{"formula": "orthorhombic TlOCN", "sg": "Ima2, no. 46", "xc": "r2SCAN meta-GGA", "theoretical electronic band gap [eV]": 2.8}
{"formula": "orthorhombic YB2C", "sg": "Pbam, no. 55", "xc": "r2SCAN meta-GGA", "theoretical electronic band gap [eV]": 0.0}
{"formula": "NaBaMoF6", "sg": "P312", "xc": "HSE06 hybrid DFT", "theoretical electronic band gap [eV]": 4.4}
{"formula": "cubic YbCu4Ag", "sg": "F-43m, no. 216", "measured": "band gap 0 eV (a metal, no gap)", "xc": "r2SCAN meta-GGA", "theoretical electronic band gap [eV]": 0.0}
{"formula": "NaFeO2", "sg": "Pna21", "xc": "r2SCAN+U", "theoretical electronic band gap [eV]": 3.6}
{"formula": "rhombohedral CsMn2PuBr8", "sg": "R-3, no. 148", "xc": "HSE06 hybrid DFT", "theoretical electronic band gap [eV]": 3.1}
{"formula": "MoMn5", "sg": "F-43m", "xc": "r2SCAN meta-GGA", "theoretical electronic band gap [eV]": 0.0}
{"formula": "monoclinic Ta2MoS6", "sg": "C2/m, no. 12", "xc": "HSE06 hybrid DFT", "theoretical electronic band gap [eV]": 0.0}
{"formula": "rhombohedral Sn2TeAt2", "sg": "R-3m, no. 166", "xc": "HSE06 hybrid DFT", "theoretical electronic band gap [eV]": 0.9}
{"formula": "hexagonal ScMg3", "sg": "P63/mmc, no. 194", "xc": "HSE06 hybrid DFT", "theoretical electronic band gap [eV]": 0.0}
{"formula": "ZnHf2O5", "sg": "Cmc21", "xc": "r2SCAN meta-GGA", "theoretical electronic band gap [eV]": 2.3}
{"formula": "Pb2SeTe", "sg": "P-3m1", "measured": "PbSe0.5Te0.5 (alloy, Fm-3m): band gap 0.3 eV (300 K, optical gap)", "xc": "r2SCAN50", "theoretical electronic band gap [eV]": 3.2}